Mg4Zn3 in P6/mmm
functional: r²SCAN
mean interband ε2 from 800 to 2500 nm: 73

wurtzite aluminum nitride in P63mc, substitutional Y impurity at the Al site complexed with a vacancy on the N sublattice (YAl–VN)
functional: HSE06
remark: another spin is within 0.1 eV
net spin moment (charge -1): 2 μB

PdMo(NH3)4O4 in I41/amd
functional: r²SCAN+rVV10
nearest neighbours (N–H): 1.03 Å
nearest neighbours (Mo–O): 1.77 Å
nearest neighbours (Pd–N): 2.04 Å

MgNa4Si2Se6 in C2
functional: r²SCAN
bulk modulus: 31 GPa

Y2Ge2Bi in P4/mbm
functional: r²SCAN
formation energy: -0.7 eV/atom

cobalt metavanadate in C2/c
functional: r²SCAN+U
magnetisation: 0.29 T
measured: CoV2O6 (P-1): saturation moment per atom = 0.3222 μB (powder, in a saturating field, 2 K, magnetisation isotherm)

Pd6MnV in P4/mmm, at 10 GPa
functional: PBEsol
bulk modulus: 250 GPa

Sn8Au3Pd2 in P2/m
functional: r²SCAN
electrons per atom (filled shells, Sn 5p): 2.5
band centre from the Fermi level (filled shells, Sn 5p): -3.01 eV